Computed values

According to PBEsol, LaTaGe (P4/nmm) has a lowest zone-center optical phonon frequency (negative if imaginary) of 81.54 1/cm, a phonon-limited basal-plane resistivity at room temperature of 33.11 micro-ohm cm, a ρph(300 K) along c of 87.50 micro-ohm cm, a λep of 0.311 and a conduction-electron mean free path at room temperature of 5.812 nm.
At the r2SCAN level, the (10-10) face of TbAl2Si2 (P-3m1) (top layer half a plane of Tb, then AlSi) shows a WF of 3.09 eV.
According to r2SCAN, YNi2Ga3 (P6/mmm) has a Vzz(Ni) of -2.07 ×10²¹ V/m², a Ni-site field-gradient asymmetry parameter of 0.08, a Ni quadrupolar coupling constant CQ (absolute value) of 8.09 MHz and a highest nuclear quadrupole resonance frequency of nickel of 4.05 MHz.
According to r2SCAN, La2Pd2Ge3 (Cmcm) has a V/N of 21.2 Å³/atom.
According to r²SCAN+rVV10, Cs2CaMgAs2 (P-4m2) has an electron mass m* in the basal (ab) plane of 0.24 m_e and a me*[001] of 0.46 m_e.
At the HSE06 level, CoAuSn4 (P4/mmm) shows a V/N of 22.0 Å³/atom.
According to r2SCAN, plutonium monoselenide (Pm-3m) has a bulk modulus of 79 GPa. Experiment gives PuSe (Fm-3m) a bulk modulus of 98 GPa.
According to r²SCAN+rVV10, Fr2LiTlBr6 (Fm-3m) has a first-neighbor distance r(Li–Br) of 2.73 Å, a first-neighbor distance r(Tl–Br) of 2.76 Å and a first-neighbor distance r(Fr–Br) of 3.88 Å.
At the r²SCAN+U shifted to the HSE06 gap level, Tl2NiCo3F12 (C2/m) shows a calculated onset energy in excess of the band gap Eg of 0.78 eV, a direct absorption edge (α = 10 μm⁻¹) of 3.39 eV, a coefficient of direct absorption for 589 nm light of 0.00 per μm and an ideal solar conversion efficiency of a 0.5 micron thick PV cell without phonon-assisted absorption of 8.6 %.
According to r²SCAN+U+rVV10, Rb2MnCl6 (Fm-3m) has a Pugh's ductility index (B/G) of 1.79, a longitudinal elastic wave velocity (vl) of 3.28 km/s, a speed of sound (transverse waves) of 1.85 km/s, a mean sound velocity vm of 2.06 km/s, a characteristic Debye temperature Θ of 208 K and a minimum lattice thermal conductivity of 0.45 W/(m·K).
According to r²SCAN+rVV10, K3AsS4 (Pnma) has a Vzz(As) of -1.96 ×10²¹ V/m², an As-site field-gradient asymmetry parameter of 0.86, an As quadrupolar coupling constant CQ (absolute value) of 14.8 MHz and a highest nuclear quadrupole resonance frequency of arsenic of 8.24 MHz.
According to r2SCAN, Cu6NbVSe8 (P-42m) (remark: signs depend on the cell's orientation) has an e14 coefficient of -0.12 C m⁻² and an e36 coefficient of -0.12 C m⁻².
According to r²SCAN+rVV10, MgCl2·2H2O (C2/m) has a largest phonon frequency in the Brillouin zone of 3662 1/cm, a highest LO phonon frequency at Γ of 3662 1/cm, an arithmetic mean of the phonon frequencies of 877 1/cm, a Debye temperature θD from the average phonon frequency of 1682 K, a largest phonon band gap of 1877 1/cm and an E_ZPE of 163.1 meV per atom.
At the vdW-DF-cx level, diiron phosphide (P-62m) shows a spin moment of iron of 1.78 μ_B. When it is measured, the ordered moment is 1.7 μB (single crystal, for Fe, 77 K, polarized neutron diffraction at liquid-nitrogen temperature).
According to r2SCAN, AgAuF6 (P312) (remark: signs depend on the cell's orientation) has a nonlinear optical coefficient d22 of -401 pm/V.
According to r²SCAN shifted to the HSE06 gap, RbPN2 (C2/c) has a direct absorption edge (α = 1 μm⁻¹) of 6.06 eV, a calculated onset energy in excess of the band gap Eg of 1.42 eV, a direct absorption edge (α = 10 μm⁻¹) of 6.91 eV, a coefficient of direct absorption for 589 nm light of 0.00 per μm and an ideal solar conversion efficiency of a 0.5 micron thick PV cell without phonon-assisted absorption of 0.0 %.